Q: What does r²SCAN+rVV10 give for AcSnN (space group P21/c)?
A: The volume is 24.5 Å3/atom.

Task: estimate the revTPSS result for wurtzite AlN (space group P63mc).
Answer: volume 10.5 Å3/atom
Experiment gives it a volume of 10.43 Å³/atom (diffraction).

Task: estimate the DFT-r2SCAN result for MnFe5Si2 (space group P4/mmm).
Answer: volume 11.2 Å3/atom

Task: estimate the optB88-vdW result for B2 RuAl (space group Pm-3m).
Answer: volume 13.5 Å3/atom
In the lab, it shows a volume of 13.39 Å³/atom (diffraction).

Task: estimate the DFT-HSE06 result for CsNb2Cl7 (space group Fdd2).
Answer: volume 28.9 Å3/atom

Q: What does DFT-HSE06 give for K3SbO4 (space group P2/c)?
A: The volume is 16.3 Å3/atom.

Q: What does DFT-r2SCAN give for GaBAs2 (space group I-42d)?
A: The volume is 17.7 Å3/atom.

Task: estimate the optB88-vdW result for Nb2ZrC3 (space group P-3m1).
Answer: volume 11.9 Å3/atom